SrCaCd in P4_2/mcm, no. 132
functional: r2SCAN meta-GGA
crystal density: 3.53 g/cm3
cohesive energy: 1.87 eV atom⁻¹
electronic density of states at the Fermi level N(EF): 0.94 per eV per atom

InAlS2 in C2/m, no. 12
functional: r2SCAN meta-GGA
volume per atom: 26.5 Å3/atom

zinc-blende beryllium telluride, at 1.5 GPa
functional: GFN1-xTB (tight binding)
volume per atom: 21.1 Å3/atom

MgSiS4 in C2/m, no. 12
functional: r2SCAN+rVV10
crystal density: 2.07 g/cm3
ΔE vs. competing phases: 137 meV per atom
cohesive energy: 3.99 eV atom⁻¹

LiYS2 in R-3m, no. 166
functional: r2SCAN meta-GGA
crystal density: 3.25 g/cm3
ΔE vs. competing phases: -51 meV per atom
cohesive energy: 5.02 eV atom⁻¹

graphite (C) in P63/mmc
functional: rev-vdW-DF2
volume per atom: 8.7 Å3/atom
lab value: volume 8.82 Å³/atom (diffraction)

ScTiN2 in P4/nmm, no. 129, superlattice period 2 + 2
functional: DFT (PBEsol)
volume per atom: 10.2 Å3/atom

Eu2ScTaN4 in P2/m, no. 10
functional: r2SCAN meta-GGA
crystal density: 9.26 g/cm3
cohesive energy: 6.02 eV atom⁻¹
electronic density of states at the Fermi level N(EF): 0.54 per eV per atom

GaAlN2 in P3m1, no. 156
functional: rSCAN
calculated minimum vertical band gap: 3.267 eV

TiNbN2 in P-3m1, no. 164
functional: DFT (PBEsol)
bulk modulus: 316 GPa

Rb3KCl4 in Pm-3m, no. 221
functional: DFT (PBE)
calculated band gap: 4.87 eV

CeY2O5 in Cm, no. 8
functional: r2SCAN meta-GGA
formation energy from the elements: -3.74 eV atom⁻¹

CsLaS2 in R-3m, no. 166
functional: r2SCAN+rVV10
formation energy from the elements: -2.20 eV atom⁻¹

ScSn in I4_1/amd, no. 141
functional: r2SCAN meta-GGA
crystal density: 6.00 g/cm3
ΔE vs. competing phases: -21 meV per atom
cohesive energy: 4.34 eV atom⁻¹
electronic density of states at the Fermi level N(EF): 0.27 per eV per atom

InGaSTe in Pmn2_1, no. 31, -1.5% [100] uniaxial strain
functional: DFT (PBEsol)
remark: doubtful
CBM effective mass: 0.24 m0

Ag2HgI4 in I-4
functional: r2SCAN meta-GGA
CBM effective mass: 0.31 m0

CoB2O3F2 in Cm, no. 8
functional: r2SCAN+rVV10
formation energy from the elements: -2.46 eV atom⁻¹

Ge3Sn in P-4m2
functional: DFT (PBEsol)
crystal density: 5.445 g/cm3
average nearest-neighbor distance: 2.526 Å
unit-cell parameter a: 4.165 Å
length of lattice vector c: 5.917 Å
⟨dNN⟩ (Sn site, 4-fold coordination): 2.617 Å

orthorhombic silver indium sulfide
functional: r2SCAN meta-GGA
calculated band gap: 0.97 eV
lab value: band gap 2.01 eV (10 K, photoluminescence)

In2ZrI6 in P2_1/c, no. 14, gap: HSE06, wavelength: 589, thickness: 500
functional: PBE with spin-orbit coupling, by independent particles and with the shift to HSE06's gap, at long wavelengths
index of refraction n(λ → ∞) at the independent-particle level with spin-orbit effects: 2.69
zero-frequency IPA birefringence including spin–orbit interaction: 0.067

As8O11 in P1, no. 1
functional: r2SCAN with independent particles and G0W0's gap, where absorption reaches 1 per μm
remark: by direct transitions alone, 0.25 eV above the indirect gap
photon energy at which the absorption coefficient reaches 1 μm⁻¹: 3.79 eV

HfZrCN in P3m1, no. 156
functional: MACE-MPA-0 (machine-learned potential)
GH: 134.1 GPa
isotropic Young's modulus in the Voigt–Reuss–Hill (VRH) scheme: 339.4 GPa
c11: 466.6 GPa
c12: 167.0 GPa
c13: 103.8 GPa
c33: 488.8 GPa

Rb2KCuF6 in Fm-3m, no. 225
functional: r2SCAN meta-GGA
formation energy from the elements: -2.58 eV atom⁻¹

B2 ScAg, uniaxial ε_[001] = +3%, ε⊥ = 0
functional: DFT (PBEsol)
resistivity ρ at 300 K: 23.5 uOhm cm